Li4V2F9 (P-3c1)
functional: r2SCAN
remark: the magnetic order is undecided
max. atomic moment: 1.85 Bohr magnetons
net magnetization: 0.39 T
energy by which FM order is favored over the best competing order: 0.0 meV per magnetic atom

NiCaGe$_{2}$O$_{6}$ (C2/c, monoclinic)
functional: r²SCAN+U
max. atomic moment: 1.72 Bohr magnetons
net magnetization: 0.00 T
energy by which FM order is favored over the best competing order: -3 meV per magnetic atom
lab value: ordered moment = 2.09 μB (for Ni, 1.4 K, neutron powder diffraction)

VIn$_{2}$O$_{5}$ (Pna2$_{1}$, orthorhombic)
functional: r²SCAN+U
remark: the magnetic order is undecided
max. atomic moment: 0.75 Bohr magnetons
net magnetization: 0.12 T
energy by which FM order is favored over the best competing order: 1 meV per magnetic atom

Hg$_{22}$Mg$_{8}$AgGdTe$_{32}$ (Cm, monoclinic)
functional: r²SCAN+rVV10
remark: the magnetic order is undecided
max. atomic moment: 7.02 Bohr magnetons
net magnetization: 0.04 T
energy by which FM order is favored over the best competing order: 0.0 meV per magnetic atom

beta-chromic phosphate (Cmcm, orthorhombic)
functional: HSE06
max. atomic moment: 2.42 Bohr magnetons
net magnetization: 0.00 T
energy by which FM order is favored over the best competing order: -9 meV per magnetic atom
lab value: ordered moment = 2.55 μB (for Cr, give or take 0.1, at 5 K, by neutron diffraction, on a powder)

CuOHBr (P4$_{1}$2$_{1}$2, tetragonal)
functional: r²SCAN+rVV10
max. atomic moment: 0.61 Bohr magnetons
net magnetization: 0.00 T
energy by which FM order is favored over the best competing order: -6 meV per magnetic atom

Sc2MnCo5B2 (P4/mbm)
functional: r2SCAN
remark: the magnetic order is undecided
max. atomic moment: 3.40 Bohr magnetons
net magnetization: 0.00 T
absolute spin polarisation at the Fermi level: 0.00 %
energy by which FM order is favored over the best competing order: -4.6 meV per magnetic atom

hexagonal Mn$_{5}$Si$_{3}$
functional: r2SCAN
max. atomic moment: 3.25 Bohr magnetons
net magnetization: 1.62 T
absolute spin polarisation at the Fermi level: 8 %
energy by which FM order is favored over the best competing order: 88 meV per magnetic atom
lab value: ordered moment = 2.3 μB (for Mn, the largest of the sites' moments)

CoSc$_{2}$ (I4/mcm, tetragonal)
functional: r2SCAN
max. atomic moment: 0.87 Bohr magnetons
net magnetization: 0.00 T
absolute spin polarisation at the Fermi level: 0.00 %

YRh2Si (Fm-3m)
functional: r2SCAN
max. atomic moment: 0.36 Bohr magnetons
net magnetization: 0.14 T
absolute spin polarisation at the Fermi level: 31 %
energy by which FM order is favored over the best competing order: 12 meV per magnetic atom

CoLa$_{2}$Sb$_{3}$ (P4mm, tetragonal)
functional: r²SCAN+rVV10
max. atomic moment: 1.49 Bohr magnetons
net magnetization: 0.00 T
absolute spin polarisation at the Fermi level: 0.00 %
energy by which FM order is favored over the best competing order: -6 meV per magnetic atom

Y$_{2}$MnBBi (Cmce, orthorhombic)
functional: r²SCAN+rVV10
max. atomic moment: 3.68 Bohr magnetons
net magnetization: 0.19 T
absolute spin polarisation at the Fermi level: 18 %
energy by which FM order is favored over the best competing order: -112 meV per magnetic atom